DFT results

r²SCAN run on SnMg2 (P-62m, hexagonal), neutral V_Mg defect (next to 6 Mg and 6 Sn), calculated in a cell of 36 atoms finished: density of states within about 0.4 eV of the Fermi level = 0.409 states/eV per atom
PBEsol run on AlBAs2 (R3m, rhombohedral), pressure: 10 GPa (remark: doubtful: the gap is so narrow that the bands may be crossed or inverted) finished: theoretical smallest direct gap = 1.090 eV
an independent-particle absorption spectrum (r2SCAN+rVV10, shifted to HSE06's gap) run on BeNa2Te2 (Ibam, orthorhombic) finished: electronic permittivity by independent particles = 5.48, Abbe number = 11.6, spread of the onset of absorption between polarisations = 0.08 eV, theoretical height of the onset of absorption above the band gap = 0.30 eV
LDA run on Al3PAsSb (P3m1) finished: bulk modulus = 70 GPa
r2SCAN+U+rVV10 run on MnKF4 (P-1, triclinic) finished: density = 3.52 g/cm³, energy above competing phases = 62 meV/atom
EAM (force field) run on CuAl (P-6m2, hexagonal) (remark: doubtful: it relaxed to a cell whose proportions differ from the given one's by over 8%) finished: volume = 14.3 Å³ per atom [lab value: CuAl (C2/m): volume 14.03 Å³/atom (diffraction)]
PBEsol run on TiZrO4 (Pmma, orthorhombic), ε_biax = -1.5% in the (001) plane finished: mean electronic relative permittivity = 5.488, long-wavelength refractive index (mean over directions) = 2.343 [lab value: TiZrO4 (Pbcn): refractive index 2.2 (film, at 500 nm)]
PET-OMAD-S (machine-learned potential) run on BaPtAs (P213) finished: formation energy = -0.96 eV per atom
HSE06 run on TiNH (F-43m) finished: theoretical least direct gap = 1.42 eV
r²SCAN run on IrGaSn (R-3m) finished: net magnetic moment = 0.00 μB per atom
PBE run on Ti2VAl (Fm-3m) finished: density = 4.54 g/cm³, energy above competing phases = 71 meV/atom, cohesive energy = 5.01 eV/atom, states at Fermi level = 1.08 per eV per atom
PBEsol run on Nb3N4 (Amm2, orthorhombic) finished: volume = 10.3 Å³ per atom
HSE06 run on Au2O3 (Fdd2) finished: volume = 13.3 Å³ per atom [lab value: volume 12.95 Å³/atom (diffraction)]
PBEsol+DMFT at 600 K with a fixed double counting run on Ni4ScAs2 (P4_2/mnm, tetragonal) finished: magnetic ions' share of the states at the poorer edge of the gap by DMFT, taken as 0 if there is no gap or a wide band sets it = 0.0 %
r²SCAN run on Fe7Mn (R-3m, rhombohedral) finished: root-mean-square Fermi velocity = 4.38 10⁵ m/s, excess of the majority spin's squared plasma frequency over the minority's = 14.2 eV²
rev-vdW-DF2 run on C (R-3m), -3% biaxial strain in the (0001) plane, other dimensions held finished: energy relative to the unstrained cell = 67.76 meV/atom, mean in-plane stress, positive in tension = -42.11 GPa
r2SCAN+U run on Fe3SbAs2O12 (P2/c, monoclinic) finished: largest atomic moment = 4.01 μB, magnetisation = 0.00 T, lead of parallel spins over the best other order = -21 meV per magnetic atom
PBEsol run on cubic GaN finished: highest zone-centre vibration of the computed cell = 667.7 cm⁻¹, Poisson's ratio (Hill average) = 0.262, longitudinal speed of sound in a polycrystal = 7.342 km/s, transverse speed of sound in a polycrystal = 4.170 km/s, elastic Debye temperature = 613.9 K [lab value: GaN (P63mc): longitudinal speed of sound 7.799 km/s (single crystal, average of measured single-crystal elastic constants), transverse speed of sound 4.44 km/s (from the single-crystal elastic constants), Debye temperature 653 K (single crystal, from elastic constants, average of measured single-crystal elastic constants); GaN (wurtzite, P63mc): Poisson's ratio 0.23]
r²SCAN run on Na2SrSnI6 (P21/m) finished: density = 3.40 g/cm³, energy above competing phases = 29 meV/atom, cohesive energy = 2.79 eV/atom
TPSS run on rutile SnO2 (P42/mnm) finished: volume = 12.4 Å³ per atom [lab value: volume 11.92 Å³/atom (diffraction)]
r²SCAN run on RaRuPdSb2 (P4/nmm) finished: shear modulus = 22 GPa, Young's modulus = 57 GPa
r²SCAN run on BeCoSi (Cmcm, orthorhombic) finished: volume = 9.8 Å³ per atom
PET-OMat-S+D3(BJ) (machine-learned potential) run on brucite (MgH2O2), ε_[11-20] = -0.5%, uniaxial finished: energy relative to the unstrained cell = 0.109 meV/atom, uniaxial stress, positive in tension = -0.832 GPa
r2SCAN with independent particles and HSE06's gap, at long wavelengths run on HfScCsO4 (P-1, triclinic), gap: HSE06, wavelength: 589, thickness: 500 finished: long-wave refractive index by independent particles = 1.82, long-wave birefringence by independent particles = 0.106
r2SCAN+rVV10 run on K3V5O14 (P31m) finished: density = 3.14 g/cm³, energy above competing phases = -8 meV/atom, cohesive energy = 5.63 eV/atom
r²SCAN run on FeBaH8 (P4/nmm, tetragonal) finished: net magnetic moment = 0.00 μB per atom
PBEsol run on rocksalt CaO, pressure: 8 GPa (remark: without LO-TO splitting) finished: highest zone-center phonon frequency = 318 cm⁻¹ [lab value: CaO (Fm-3m) at ambient pressure: highest zone-centre phonon 295 cm⁻¹ (infrared dielectric response)]
LAK run on wurtzite AlN (P63mc) finished: hole mass (harmonic mean over directions) = 0.706 m_e
HSE06 run on KHSO4 (P2_1/m, monoclinic) finished: theoretical band gap = 7.52 eV
r²SCAN run on Os2TiZnBa4O12 (R-3m, rhombohedral) finished: volume = 13.1 Å³ per atom
r2SCAN, for the best-conducting or the mean polarisation run on Ta15HfO35 (Pm, monoclinic) (remark: above a zero of ε1 at 0.46 eV that is too damped to count) finished: energy of the lowest plasmon for the best-conducting or the mean polarisation = 7.45 eV
RPBE run on W2IrPt (Pmm2) finished: theoretical band gap = 0.00 eV